DFT results

With DFT (PBEsol), we obtain for a Ga_Zn center in tetragonal ZnBaSe2 (P4_2/m) (1 out of 8) (remark: doubtful: the moment doesn't fit the electron count, so bands are partly filled on this k-mesh) a theoretical largest spacing between adjacent energy levels near the Fermi level of 1.559 eV and a theoretical HOMO-LUMO energy gap ΔEHL of 0.000 eV.
With PBEsol+D3, we obtain for a neutral In_Ga center in orthorhombic GaInMgO4 (Imma) (supercell of 28 atoms) a theoretical largest spacing between adjacent energy levels near the Fermi level of 1.895 eV and a theoretical HOMO-LUMO energy gap ΔEHL of 1.895 eV.
With DD-r2SCANH, we obtain for Au substituting for Bi in SrBi2O6 (P-31m) (1 in 6) a theoretical largest spacing between adjacent energy levels near the Fermi level of 4.024 eV and a theoretical HOMO-LUMO energy gap ΔEHL of 4.024 eV. In experiments on undoped SrBi2O6 (P-31m), the optical gap is 2.0 eV (diffuse reflectance).
With hybrid DFT (HSE06), we obtain for a neutral V_Te center (next to 4 Zn) in rhombohedral Zn6MgSe5Te2 (R3m) (supercell of 42 atoms) a theoretical largest spacing between adjacent energy levels near the Fermi level of 1.145 eV and a theoretical HOMO-LUMO energy gap ΔEHL of 1.145 eV.
With rVV10, we obtain for a Cl_S center in triclinic ordered ReS0.5Te1.5 (P-1) (1 out of 6) a theoretical largest spacing between adjacent energy levels near the Fermi level of 0.370 eV and a theoretical HOMO-LUMO energy gap ΔEHL of 0.000 eV.
Calculations on a Te_S center in tetragonal MgSO4 (magnesium sulfate) (I-4) (1 out of 4) with HSE03 yield a theoretical largest spacing between adjacent energy levels near the Fermi level of 5.180 eV and a theoretical HOMO-LUMO energy gap ΔEHL of 5.180 eV.
Calculations on a Te_I center in rhombohedral KICl2 (potassium dichloroiodate) (R-3m) (1 out of 7) with rVV10 yield a theoretical largest spacing between adjacent energy levels near the Fermi level of 0.976 eV and a theoretical HOMO-LUMO energy gap ΔEHL of 0.000 eV.
With DFT (PBEsol), we obtain for a Sc_La center in m-lanthanum vanadate (1 out of 4) a theoretical largest spacing between adjacent energy levels near the Fermi level of 3.140 eV and a theoretical HOMO-LUMO energy gap ΔEHL of 3.140 eV. In the lab, undoped LaVO4 (monoclinic monazite, P21/c) shows a band gap of 3.5 eV (powder).
With evGW@r2SCAN, we obtain for a P_Sb center in monoclinic AlGa5As5Sb (Cm) (1 out of 4) a theoretical largest spacing between adjacent energy levels near the Fermi level of 1.613 eV and a theoretical HOMO-LUMO energy gap ΔEHL of 1.613 eV.
Calculations on a Cd_Al center (site 2 of 3) in monoclinic Al3Ga3ScN7 (Cm) (1 out of 9) with r2SCAN+rVV10 yield a theoretical largest spacing between adjacent energy levels near the Fermi level of 2.558 eV and a theoretical HOMO-LUMO energy gap ΔEHL of 0.176 eV.
Calculations on an As_O center (site 3 of 4) in monoclinic Bi2GeO5 (Cm) (1 out of 20) with HISS (remark: doubtful) yield a theoretical largest spacing between adjacent energy levels near the Fermi level of 1.314 eV. Experimentally, Bi2GeO5 (orthorhombic, Cmc21) has an optical gap of 3.35 eV (powder, nanostructure, from absorption edge near 370 nm, nanosheet microflowers, UV-vis diffuse reflectance).
Calculations on orthorhombic BaTiO3 (barium titanate) (C222_1) with PBEsol0 yield a theoretical largest spacing between adjacent energy levels near the Fermi level of 4.297 eV and a theoretical HOMO-LUMO energy gap ΔEHL of 4.297 eV. Measurements on BaTiO3 (perovskite) find a band gap of 3.2 eV (approximate, undoped).
Calculations on Ge3Si (Pmm2) with hybrid DFT (HSE06) yield a theoretical largest spacing between adjacent energy levels near the Fermi level of 0.601 eV and a theoretical HOMO-LUMO energy gap ΔEHL of 0.601 eV.
Calculations on rhombohedral Al3In3PAs5 (R3) with r2SCAN+rVV10 yield a theoretical largest spacing between adjacent energy levels near the Fermi level of 1.340 eV and a theoretical HOMO-LUMO energy gap ΔEHL of 1.340 eV.
With hybrid DFT (HSE06), we obtain for Pb4Sn4Se3Te5 (Cm) a theoretical largest spacing between adjacent energy levels near the Fermi level of 0.568 eV and a theoretical HOMO-LUMO energy gap ΔEHL of 0.568 eV.
With HSE12s, we obtain for In2Ga4AlSb7 (Imm2) a theoretical largest spacing between adjacent energy levels near the Fermi level of 0.696 eV and a theoretical HOMO-LUMO energy gap ΔEHL of 0.696 eV.
With DFT (LDA), we obtain for SnGeBi2Te5 (R3m) a theoretical largest spacing between adjacent energy levels near the Fermi level of 0.297 eV and a theoretical HOMO-LUMO energy gap ΔEHL of 0.297 eV.
Calculations on a Sc_Hf center in trigonal ordered Hf0.5Zr0.5S0.5Se1.5 (P-3m1) (1 out of 8) with HSE06+D3(BJ) yield a theoretical largest spacing between adjacent energy levels near the Fermi level of 0.887 eV and a theoretical HOMO-LUMO energy gap ΔEHL of 0.000 eV.
With rev-vdW-DF2, we obtain for Bi2WO6 (Aea2) a theoretical largest spacing between adjacent energy levels near the Fermi level of 2.365 eV and a theoretical HOMO-LUMO energy gap ΔEHL of 2.365 eV.
With TM, we obtain for a Hg_In center (site 2 of 2) in rhombohedral InY3O6 (R-3) (1 out of 4) a theoretical largest spacing between adjacent energy levels near the Fermi level of 2.786 eV and a theoretical HOMO-LUMO energy gap ΔEHL of 0.000 eV. Measurements on Y1.5In0.5O3 (alloy, Ia-3) find a band gap of 4.7 eV (film, UV-vis transmission).
With DFT (r2SCAN), we obtain for an As_N center in rhombohedral MnCN2 (manganese carbodiimide) (R-3m) (1 out of 16) a theoretical largest spacing between adjacent energy levels near the Fermi level of 1.432 eV and a theoretical HOMO-LUMO energy gap ΔEHL of 1.432 eV. When undoped MnCN2 (R-3m) is measured, the band gap is 3.4 eV (powder, 295 K, N K-edge X-ray emission and absorption).
With hybrid DFT (HSE06), we obtain for trigonal Ti2ZrBa3O9 (P-3m1) a theoretical largest spacing between adjacent energy levels near the Fermi level of 3.601 eV and a theoretical HOMO-LUMO energy gap ΔEHL of 3.601 eV.
Calculations on O substituting for F in Fr2NaRhF6 (Fm-3m) (1 in 18) with HISS yield a theoretical largest spacing between adjacent energy levels near the Fermi level of 2.700 eV, a theoretical HOMO-LUMO energy gap ΔEHL of 0.000 eV, a net μ_spin per cell of 1 Bohr magnetons and a highest spin magnetic moment among all atomic sites of 0.650 Bohr magnetons.
With hybrid DFT (HSE06), we obtain for a Ti_Ge center in CaIrO3-type magnesium metagermanate (1 out of 6) a theoretical largest spacing between adjacent energy levels near the Fermi level of 4.381 eV and a theoretical HOMO-LUMO energy gap ΔEHL of 4.381 eV. As measured, undoped MgGeO3 (Pbca) has an optical gap of 5.68 eV (polycrystal, 295 K, diffuse reflectance).